Computed values

HSE06 predicts that La3AlVS7 (P6_3) has a calculated least direct gap of 2.58 eV.

HSE06 predicts that RbSiF5 (P-3m1) has a calculated least direct gap of 8.00 eV.

HSE06 gives scheelite-type RbReO4 a calculated least direct gap of 6.00 eV, a calculated band gap with spin-orbit coupling of 5.97 eV, a density of 4.73 g/cm³ and an energy above competing phases of -204 meV/atom. In experiments on it, the density is 4.99 g/cm³ (H0_4).

GW (G₀W₀@r2SCAN) gives Ba3SnO5 (I4/mcm) a calculated least direct gap of 3.49 eV, a quasiparticle weight at valence top of 0.75, a quasiparticle weight at conduction bottom of 0.82, a calculated band gap with spin-orbit coupling of 3.47 eV and a calculated least direct gap with spin-orbit coupling of 3.47 eV.

HSE06 predicts that Na2SrPbBr6 (R3) has a calculated least direct gap of 4.83 eV, a calculated band gap with spin-orbit coupling of 4.02 eV and a calculated least direct gap with spin-orbit coupling of 4.08 eV.

HSE06 predicts that Dy2Te4SO14 (P-1) (remark: 4f levels left out) has a calculated least direct gap of 4.93 eV, a calculated band gap with spin-orbit coupling of 4.87 eV and a calculated least direct gap with spin-orbit coupling of 4.89 eV.

GW (G₀W₀@r2SCAN) gives SrTe3O8 (P4_2/m) a calculated least direct gap of 4.35 eV, a quasiparticle weight at valence top of 0.78, a quasiparticle weight at conduction bottom of 0.81, a calculated band gap with spin-orbit coupling of 4.26 eV and a calculated least direct gap with spin-orbit coupling of 4.31 eV.

HSE06 gives Ra3Bi2MgO9 (P-3m1) a calculated least direct gap of 0.47 eV, a calculated band gap with spin-orbit coupling of 0.37 eV and a calculated least direct gap with spin-orbit coupling of 0.37 eV.

HSE06 predicts that C12H15FN2O4 (C2) has a calculated least direct gap of 4.42 eV and a calculated band gap with spin-orbit coupling of 4.42 eV.

HSE06 predicts that CsSrFe2Br8 (P-1) has a calculated least direct gap of 1.25 eV.

optB86b-vdW gives Zn2In2S5 (R3m) a calculated least direct gap of 0.07 eV. In the lab, it shows a band gap of 2.62 eV (IIIa, 300 K, direct, E perpendicular to c, reflection).

HSE06 predicts that Ga2SnTe4 (Cccm) has a calculated least direct gap of 1.22 eV, a calculated band gap with spin-orbit coupling of 1.00 eV and a calculated least direct gap with spin-orbit coupling of 1.14 eV.

r2SCAN+rVV10 gives C20H14I2N4O2 (P-1) a calculated least direct gap of 2.49 eV and a calculated band gap with spin-orbit coupling of 2.25 eV.

r2SCANh gives Na2InIrS4 (R-3m) a calculated least direct gap of 2.56 eV, a density of 5.20 g/cm³ and an energy above competing phases of 14 meV/atom.

HSE06 predicts that Na2BeSnF6 (P1) has a calculated least direct gap of 6.06 eV, a calculated band gap with spin-orbit coupling of 5.60 eV and a calculated least direct gap with spin-orbit coupling of 6.02 eV.

HSE06 gives MgGa2Se4 (R-3m) a calculated least direct gap of 1.26 eV, a calculated band gap with spin-orbit coupling of 1.12 eV and a calculated least direct gap with spin-orbit coupling of 1.12 eV. Measurements on it find a band gap of 2.2 eV (290 K, optical absorption).